First-principles data

trigonal PdAuNiSn$_{2}$ in P3m1 | rMS-RPBEl | DOS near E$_{F}$ (about ±0.4 eV) 0.371 states/eV per atom
Tl2SrCr2O8 in R-3m | r2SCAN shifted to the HSE06 gap | lowest photon energy with direct absorption coefficient α$_{dir}$ ≥ 1 μm⁻¹ 3.59 eV | calculated blueshift of the absorption onset from the bandgap 0.07 eV | lowest photon energy with direct absorption coefficient α$_{dir}$ ≥ 10 μm⁻¹ 3.67 eV | absorption coefficient at 589 nm from direct transitions 0.00 per μm | ideal PCE at 0.5 μm absorber thickness (direct transitions only) 0.9 %
tetragonal strontium disilicide, n-type carriers | r2SCAN + SOC (remark: The undoped crystal's own electrons and holes change the coefficient by 10 μV/K or more up to 10²¹ per cm³ at 300 K, up to 10²¹ at 600 K and up to 10²¹ at 900 K, and the second set's often at heavier doping and lower temperature too. Those values hang on the overlap, and on giving electrons and holes the same relaxation time. r2SCAN can close a real gap. HSE06 gives these bands no gap) | thermopower S with 1e+18 carriers/cm³ at 900 K -3 μV/K | thermopower S with 1e+19 carriers/cm³ at 900 K -3 μV/K | thermopower S with 1e+20 carriers/cm³ at 900 K -3 μV/K | thermopower S with 1e+21 carriers/cm³ at 900 K -4 μV/K
cubic Ba$_{2}$SrSeO$_{6}$ in Fm-3m, hole carriers | HSE06 + SOC | thermopower S with 1e+18 carriers/cm³ at 300 K 769 μV/K | thermopower S with 1e+19 carriers/cm³ at 300 K 571 μV/K | thermopower S with 1e+20 carriers/cm³ at 300 K 374 μV/K | thermopower S with 1e+21 carriers/cm³ at 300 K 187 μV/K
cubic nickel(110) slab in Fm-3m, top layer half a plane of Ni, then Ni | r²SCAN | work function 4.45 eV [experimental value: work function 5.04 eV (fcc, single crystal, (110) face, photoemission)]
Ag3IF3 in C2/m | r²SCAN | enthalpy of formation -1.00 eV/atom
Fe2RhPt in P4/mmm | r²SCAN | ε$_{1}$ at 633 nm -1.6 | imaginary permittivity ε″ at 633 nm 44
trigonal rubidium gadolinium bis(molybdate) in P-3m1 | r²SCAN | basal-plane hole effective mass 5.5 m₀ | hole effective mass along c 6.8 m₀
rhombohedral CdAlSbTe in R3m | r2SCAN + SOC | intrinsic thermopower at 900 K -420 μV/K
CaCd$_{2}$Sb$_{2}$(0001)/CdTe(111)B | r2SCAN+rVV10 | separation work 0.804 J/m² | d$_{min}$ (film–substrate) 2.72 angstrom | interfacial dipole 0.112 eV
NaCl-type neodymium phosphide | LDA+U+SOC | max. atomic spin moment m$_{s}$ 2.792 Bohr magnetons | maximum absolute m$_{orb}$ over all atomic sites 3.112 Bohr magnetons [experimental value: ordered moment 1.83 μB (for Nd, by neutron diffraction, on a powder)]
orthorhombic HgNiO in Cmmm | HSE06 | calculated electronic band gap 0.00 eV
trigonal FrCu$_{3}$S$_{2}$ in P-3m1 | r2SCAN+rVV10 | stiffness coefficient c$_{11}$ 39.6 GPa | stiffness coefficient c$_{12}$ 12.6 GPa | stiffness coefficient c$_{13}$ 17.8 GPa | stiffness coefficient c$_{33}$ 21.7 GPa | stiffness coefficient c$_{44}$ 18.8 GPa | stiffness coefficient c$_{14}$ -12.7 GPa
tetragonal CaZnNiF$_{6}$ in P4$_{2}$nm | r2SCAN+U | vibrational free energy F$_{vib}$ at T = 50 K 48 meV atom⁻¹ | vibrational free energy F$_{vib}$ at T = 100 K 46 meV atom⁻¹ | vibrational free energy F$_{vib}$ at T = 200 K 34 meV atom⁻¹ | vibrational free energy F$_{vib}$ at T = 298 K 13 meV atom⁻¹ | vibrational free energy F$_{vib}$ at T = 600 K -91 meV atom⁻¹ | vibrational free energy F$_{vib}$ at T = 1000 K -287 meV atom⁻¹
hexagonal HfNi$_{6}$Sn in P-6m2 | MACE-MPA-0 (machine-learned potential) | lowest zone-center optical phonon frequency (negative if imaginary) 81.17 cm-1
Co in P6/mmm | r²SCAN | enthalpy of formation 0.10 eV/atom [experimental value: Co (face-centered cubic, Fm-3m): formation enthalpy 0.11 kcal/mol (298 K, relative to hexagonal Co)]
cubic ordered FrBa$_{0.5}$Sr$_{0.5}$F$_{3}$ in Fm-3m | HISS | lowest zone-center optical phonon frequency (negative if imaginary) -69.04 cm-1
triclinic Ba$_{8}$Ga$_{10}$O$_{5}$(BO$_{3}$)$_{12}$ in P-1 | r²SCAN | enthalpy of formation -2.65 eV/atom
AlTa6C3S6 in C2/m | r²SCAN | EFG tensor eigenvalue V$_{zz}$ for Al 0.07 ×10²¹ V/m² | electric field gradient asymmetry η at the aluminum nucleus 0.38 | magnitude of the Al quadrupole coupling constant 0.232 MHz | highest pure quadrupole resonance frequency of aluminum 0.068 MHz
Sr2RhGa7 in P-4m2 | r²SCAN | enthalpy of formation -0.51 eV/atom
monoclinic terbium oxyhydroxide(001) slab, top layer O, then H | r²SCAN | specific surface energy 0.46 J/m²
zirconium nickel tin half-Heusler | r²SCAN | ν of the strongest IR band 226 cm-1 | intensity of the strongest IR band 933 km/mol | sum of infrared (IR) band intensities 940 km/mol | highest polar LO phonon frequency 256 cm-1
Pd3AuIn in C2/c | r2SCAN+SOC (remark: doubtful: it includes the strain energy of another functional's geometry) | enthalpy of formation -0.41 eV/atom
Hf4AsN4Br2 in R-3m | r2SCAN+D4, with independent particles | 248 nm k value of the film 1.52 | film refractive index at 248 nm 2.88
tetragonal Pb$_{4}$ZnSe$_{2}$Te$_{3}$ in I4mm | HSE06 | calculated electronic band gap 0.48 eV
tetragonal NbNi$_{2}$Si$_{2}$ in I4/mmm | LDA | enthalpy of formation -0.67 eV/atom
monoclinic C$_{4}$H$_{12}$N$_{14}$O$_{2}$ in P2$_{1}$/c | r2SCAN+rVV10 | G-modulus 7.1 GPa | elastic modulus (E) 19.0 GPa | Poisson ratio 0.34 | mass density 1.72 g/cm3 | K 18.2 GPa | A$_{U}$ 2.5
orthorhombic strontium zinc oxide in Cmcm | SevenNet-0 (machine-learned potential) | atomic volume 14.3 Å^3/atom [experimental value: SrZnO2 (Pnma): volume 13.90 Å³/atom (diffraction)]
C13H10ClNO2 in P-1 | r2SCAN+rVV10 | VB1–VB2 splitting 0.04 eV
trigonal scandium tellurate in P321, n-type carriers | HSE06 + SOC | thermopower S with 1e+18 carriers/cm³ at 600 K -574 μV/K | thermopower S with 1e+19 carriers/cm³ at 600 K -376 μV/K | thermopower S with 1e+20 carriers/cm³ at 600 K -189 μV/K | thermopower S with 1e+21 carriers/cm³ at 600 K -64 μV/K
K4CaU3S12 in Im-3m | r2SCAN+rVV10 | CBM effective mass 4.10 m₀
tetragonal SrPtZn$_{6}$ in P4/mmm | r²SCAN | worst-axis ρ$_{0λ}$ 16.3 ×10⁻¹⁶ Ω m²